Task: estimate the HSE result for trigonal PrCrTeO6 (space group P-31c) (remark: 4f levels left out).
Answer: computed band gap 4.44 eV

Q: What does r²SCAN give for triclinic BaGeB2S6 (space group P1) (at 600 K)?
A: The lattice thermal conductivity within one 100 nm grain (a) is 1.4 W/(m K), the lattice thermal conductivity within one 100 nm grain (b) is 1.2 W/(m K) and the lattice thermal conductivity within one 100 nm grain (c) is 1.1 W/(m K).

Task: estimate the HSE06 with spin–orbit coupling result for CsAg3S2 (space group C2/m).
Answer: undoped conductivity over relaxation time (best conducting, 900 K) 0.0031 ×10¹⁸ per Ω m s, undoped conductivity over relaxation time (second, 900 K) 0.0020 ×10¹⁸ per Ω m s and undoped conductivity over relaxation time (third, 900 K) 0.0019 ×10¹⁸ per Ω m s

Task: estimate the r²SCAN result for tetragonal Ta4ReSi3 (space group I4/mcm).
Answer: computed band gap 0.00 eV

Task: estimate the PBEsol+D3(BJ) result for hexagonal SrAgSb (space group P6_3/mmc).
Answer: volume 25.8 Å³ per atom
When it is measured, the volume is 27.93 Å³/atom (diffraction).

Q: What does r2SCAN shifted to the HSE06 gap give for monoclinic Ba2In(OH)7 (space group C2/c)?
A: The refractive index at long wavelengths is 1.66, the electronic permittivity is 2.76, the refractive index at 589 nm is 1.68, the birefringence at long wavelengths is 0.007, the birefringence at 589 nm is 0.008 and the Abbe number is 53.

Q: What does r2SCAN+rVV10 give for tetragonal CuAlGeTe4 (space group I-4) (at 300 K)?
A: The frequency below which heat is carried (50%) is 36 cm-1 and the frequency below which heat is carried (90%) is 68 cm-1.

Task: estimate the r2SCAN+rVV10 result for monoclinic KYGeSe4 (space group P2_1).
Answer: energy above hull 0.0 meV/atom, cohesive energy 4.19 eV/atom and density 4.37 g/cm³

Task: estimate the HSE result for triclinic Cu3(AsO4)2 (copper(II) arsenate) (space group P-1).
Answer: sizes of the largest moments within atomic spheres (Cu) 0.77 μB

Q: What does GGA-PBEsol give for Y2In2GaN5 (space group R-3m) (-2.25% biaxial strain in the (10-10) plane, other dimensions held)?
A: The lowest optical phonon at the zone centre (negative if imaginary) is 71.94 cm⁻¹.

Task: estimate the r²SCAN result for monoclinic Y4Sc2Zn3C3 (space group C2/c).
Answer: nearest neighbours (Sc–C) 2.25 Å, nearest neighbours (Y–C) 2.50 Å and nearest neighbours (Zn–Zn) 2.55 Å

Task: estimate the PBEsol+DMFT at 600 K with a fixed double counting result for orthorhombic Mn2Al2Sn3Si2 (space group Immm) (double counting: fixed, bands: pbesol, kelvin: 600).
Answer: magnetic ions' share of the states at the poorer edge of the gap by DMFT, taken as 0 if there is no gap or a wide band sets it 0.00 %

Task: estimate the r²SCAN result for orthorhombic Y3O4Cl (space group Cmcm).
Answer: mean Bader charge (Y) 2.21 e, mean Bader charge (O) -1.44 e and mean Bader charge (Cl) -0.85 e

Q: What does r²SCAN give for RuPdGa2 (space group P4/mmm)?
A: The reflectance (450 nm) is 45 %, the reflectance (550 nm) is 44 %, the reflectance (633 nm) is 51 % and the reflectance (650 nm) is 53 %.

Q: What does r²SCAN give for tetragonal Mg2Rh4AlGe (space group P4/mmm)?
A: The shear modulus is 98.0 GPa, the Young's modulus is 249 GPa, the Poisson ratio is 0.27, the density is 8.43 g/cm³, the hydrostatic bulk modulus is 179 GPa and the universal anisotropy index is 0.00.

Task: estimate the r2SCAN+rVV10 result for the Fm-3m Th(110)/C2/m BiSe2(100) interface.
Answer: shortest distance across 2.81 Å and interface dipole -2.01 eV

Task: estimate the HSE result for rhombohedral KRa2Ni2F9 (space group R3m).
Answer: sizes of the largest moments within atomic spheres (Ni) 1.74 μB

Q: What does r²SCAN give for monoclinic CaV2O6 (calcium metavanadate) (space group C2/m)?
A: The electronic permittivity by r2SCAN is 3.74.

Task: estimate the r²SCAN result for orthorhombic Nb5WMo6 (space group Immm).
Answer: permittivity at 633 nm (ε1) -3.2 and permittivity at 633 nm (ε2) 20

Task: estimate the r2SCAN with HSE06 band edges result for a F dopant on an O site (F_{O}) in 3R-AgScO2 (in equilibrium with the phases into which the crystal would decompose).
Answer: formation energy with Fermi level at valence band top (charge +1) -0.24 eV and formation energy with Fermi level at valence band top (charge -1) 5.67 eV

Task: estimate the r²SCAN result for monoclinic Sc2Ta3C4 (space group C2/m).
Answer: bulk modulus 214 GPa

Q: What does r2SCAN+rVV10 give for the Pm-3m NdHg(100)/C2/m Ga2O3(100) interface?
A: The shortest distance across is 2.20 Å and the interface dipole is -0.64 eV.

Q: What does r2SCAN+rVV10 give for altaite (lead telluride)?
A: The shear modulus is 27.6 GPa, the Young's modulus is 68.6 GPa, the Poisson ratio is 0.25, the density is 8.13 g/cm³, the hydrostatic bulk modulus is 44.9 GPa and the universal anisotropy index is 2.6.
Measurements on PbTe (Fm-3m) find a shear modulus of 21.1 GPa (300 K, ultrasonic pulse-echo), a Young's modulus of 58 GPa, a Poisson's ratio of 0.26, a density of 8.219 g/cm³ (cubic, 300 K) and a bulk modulus of 45.6 GPa (rock salt, 0 K, ultrasonic wave velocity in single crystal).

Q: What does r²SCAN give for trigonal EuZn2As2 (space group P-3m1)?
A: The colour CIELAB (L*) is 69, the colour CIELAB (a*) is -4, the colour CIELAB (b*) is -2 and the colour CIELAB (C*) is 5.